First-principles data

formula  symmetry  case  experiment  theory  remark  ΔE_f [eV atom⁻¹]
TiTaNbCo  F-43m  -  -  RPA@r²SCAN  -  0.0
CrW2Se4S2  Pc  -  -  r²SCAN+rVV10  -  -0.6
ScIr2Si2  P4/nmm  -  -  r²SCAN  -  -1.0
orthorhombic Nd2TiO5  -  -  -  r²SCAN  -  -3.6
zincblende AlSb  -  -  formation enthalpy = -50.2 kJ/mol (cubic, 298 K)  r²SCAN+rVV10  -  -0.2
TiNbCu2Sn4  P4mm  -  -  r²SCAN  -  -0.1
LiAc2TcO6  P21/c  -  -  r²SCAN  -  -2.8
Heusler Co2FeGe  -  -  formation enthalpy = -46 kJ/mol (at 298 K, by direct synthesis calorimetry)  r²SCAN  -  -0.2
HfZr3Ti3In  P3m1  2/2 superlattice  -  mBEEF  doubtful: it includes the strain energy of another functional's geometry  0.0
α-PbO2-type GeO2  -  -  GeO2 (quartz type, P3121): formation enthalpy = -131.7 kcal/mol  r²SCAN  -  -1.8
Au2CoSn  P4/mmm  -  -  DFT-LDA  -  0.2
Al2GeTe  I-42d  -  -  HSEsol  -  -0.3
Ti3RuPd4  P4/mmm  -  -  r²SCAN+D3(BJ)-ATM  -  -0.7
TiTa2V2C4As  P63/mmc  -  -  r²SCAN  -  -0.8
CdSrSc4O8  P-31m  -  -  GGA-PBEsol  -  -2.8
Mg2TiHg  P4/mmm  -  -  MS2  -  -0.1
BiSi2O4  P-1  -  -  r²SCAN  -  -2.6
C3H5N9O4  P21/m  -  -  r²SCAN+rVV10  -  -0.1
Pd2Pt8Ge  C2/m  -  -  r²SCAN  -  -0.1
Mg5Ag3  Cmmm  -  -  HSE  doubtful: it includes the strain energy of another functional's geometry  -0.2
Sc5Pb3  P63/mcm  -  formation enthalpy = -490.4 kJ/mol (high-temperature direct synthesis calorimetry)  HSE  -  -0.6
Y2RuNiZn  Imm2  -  -  mBEEF  doubtful: it includes the strain energy of another functional's geometry  -0.5
Y5AgAu2  I4/mcm  -  -  r²SCAN  -  -0.5
Lu2ZnC  P63/mmc  -  -  GGA-PBEsol  -  -0.3